| Formula | Symmetry | experiment | Functional | Calculated least direct gap with spin-orbit coupling [eV] |
|---|---|---|---|---|
| BaSnP2Se8 | P-3 | - | r²SCAN+rVV10 | 0.35 |
| SnCoS | P2_1/c, monoclinic | - | r2SCAN meta-GGA | 0.49 |
| AuLaS2 | C2/m, monoclinic | - | r²SCAN+rVV10 | 1.60 |
| SrHgAl2Br8 | R-3 | - | r²SCAN+rVV10 | 3.63 |
| MgTe | P4/nmm, tetragonal | MgTe (F-43m): band gap 3.5 eV (quoted in the Experimental column of Table 1) | r²SCAN+rVV10 | 2.16 |
| AcLiRbCl5 | C2/c, monoclinic | - | r²SCAN+rVV10 | 5.75 |
| ordered Cd0.8Zn0.2Te | R3m, rhombohedral | Cd0.8Zn0.2Te (alloy, F-43m): optical gap 1.57 eV (300 K, transmission cut-on energy, optical transmission) | r²SCAN+rVV10 | 0.89 |
| MgYTlBr6 | P-31c, trigonal | - | r²SCAN+rVV10 | 3.77 |